formula, space group, system, method, remark, result, measured
AsCuTe, Pnma, (312) face, r2SCAN+rVV10, -, work function 5.14 eV, -
Ag2Cr2S6Sn, C2/m, 600 K, r2SCAN, -, frequency below which heat is carried (50%) 66 cm-1; frequency below which heat is carried (90%) 155 cm-1, -
NaSb2Sn2, R-3m, -, r2SCAN+rVV10, -, permittivity at 633 nm (ε1) 14; permittivity at 633 nm (ε2) 19, -
GaTa, Cmcm, -, r2SCAN, -, volume 16.2 Å³/atom, -
Rb4ZnBi2, R-3m, -, r2SCAN+rVV10, -, mean Bader basin volume (Rb) 36.0 Å³; mean Bader basin volume (Zn) 33.0 Å³; mean Bader basin volume (Bi) 72.8 Å³, -
Ga2In3Sb5, I-4m2, "(100) face, slab thickness = 4.5 Å", r2SCAN, -, calculated band gap 0.96 eV, -
GdHg3, P63/mmc, -, r2SCAN, -, magnetic moment 0.00 μB/atom, -
NpPd2Rb2Se4, C2/m, -, r2SCAN+rVV10, -, volume 26.7 Å³/atom, -
Ga2PtSc8, C2/m, -, r2SCAN, -, states at Fermi level with spin-orbit coupling 0.84 per eV per atom, -
Ca2NbO6Sc, P21/c, -, r2SCAN, -, energy above hull 0.0 meV/atom; cohesive energy 6.59 eV/atom; density 4.28 g/cm³, -
Fe3Hf4Zn, P4/mmm, -, r2SCAN, -, states at Fermi level with spin-orbit coupling 0.48 per eV per atom; cohesive energy with spin-orbit coupling 5.09 eV/atom, -
AuNi14Pt, Amm2, -, r2SCAN, -, states at Fermi level with spin-orbit coupling 0.90 per eV per atom, -
IrTa(PO4)3, P1, -, r2SCAN, -, elastic constant (C45) -2.0 GPa; elastic constant (C46) 1.8 GPa; elastic constant (C56) -9.9 GPa, -
FeGaMnNi, F-43m, -, HSE06, -, magnetic moment 1.83 μB/atom, "saturation moment per atom = 0.8625 μB (5 K, SQUID magnetometry)"
Nb2Cr2C3, R-3m, (10-14) surface, r2SCAN+rVV10, -, work function 3.83 eV, -
Cs3Na2YF9, P-3m1, -, HSE06, -, sizes of the largest moments within atomic spheres (F) 0.34 μB, -
CGeMn2Y, Cmcm, -, r2SCAN, -, bulk modulus 98 GPa, -
Bi3In2Sn2, Cmmm, -, r2SCAN+rVV10, -, formation energy 0.08 eV/atom, -
B2RuW2, Immm, -, r2SCAN, -, states at the Fermi level 0.36 per eV per atom, -
Fe2PdSc8, C2/m, -, r2SCAN, -, largest spin moment within a sphere 1.96 μB, -
Au2SCl2, P-1, -, HSE06, -, calculated band gap 0.49 eV, -
Ge7Pb3, R3m, same cell size and shape as Sn3Ge7, r2SCAN, without LO-TO splitting, highest zone-center phonon 278 cm-1, -
scheelite-type BaWO4, I41/a, -, r2SCAN, -, calculated band gap 5.24 eV, -
Ge15MnO48Sr16, Fm-3m, -, r2SCANh, -, density 6.32 g/cm³; energy above competing phases 77 meV/atom, -
orthorhombic O5TiY2, -, temperature: 300, Boltzmann equation in r2SCAN, -, "mean lattice thermal conductivity at 300 K by the Boltzmann equation in r2SCAN 7.73 W/(m K); lattice thermal conductivity in r2SCAN at 300 K in the worst direction 6.30 W/(m K); ratio of the best direction's lattice thermal conductivity to the worst's at 300 K by the Boltzmann equation in r2SCAN 1.67; mean width of the phonons, as a share of their frequency, at 300 K by the Boltzmann equation in r2SCAN 1.96 %; share of the lattice thermal conductivity that is tunnelling between modes at 300 K by the Boltzmann equation in r2SCAN 7.46 %", -
Er3CuSnS7, P63, "interstitial H, in the growth that favours it most", r2SCAN with HSE06 band edges, -, formation energy with Fermi level at valence band top (charge +1) 0.24 eV; formation energy with Fermi level at valence band top (charge -1) 3.92 eV, -
Ba2BiGaO6, Fm-3m, -, B1WC, -, calculated smallest direct gap 0.546 eV, -
Pd6GaSe2, I4mm, -, r2SCAN, -, colour CIELAB (L*) 83; colour CIELAB (a*) 2; colour CIELAB (b*) 2; colour CIELAB (C*) 3, -
monoclinic LaNbO4(010)/cubic Cu3NbS4(110) interface, -, -, r2SCAN+rVV10, -, shortest distance across 1.93 Å, -
Sr3AuIn3Ge2, P-62m, -, r2SCAN, -, plasma frequency 2.77 eV; rms Fermi velocity 6.02 ×10⁵ m/s; resistivity times mean free path 40.2 ×10⁻¹⁶ Ω m²; lowest plasma frequency 2.53 eV; highest plasma frequency 3.19 eV; resistivity times mean free path along best axis 30.0 ×10⁻¹⁶ Ω m², -
CaO3Pd, P63/mmc, -, PBEsol+DMFT, -, largest lasting moment of a d shell in the paramagnet 0.000 μB; largest instantaneous moment of a d shell 1.105 μB, -
W2RhIr2B5, Imm2, -, r2SCAN, -, states at the Fermi level per eV per atom of its element (W 5d) 0.46; states at the Fermi level per eV per atom of its element (Rh 4d) 0.48; states at the Fermi level per eV per atom of its element (Ir 5d) 0.47; states at the Fermi level per eV per atom of its element (B 2p) 0.083, -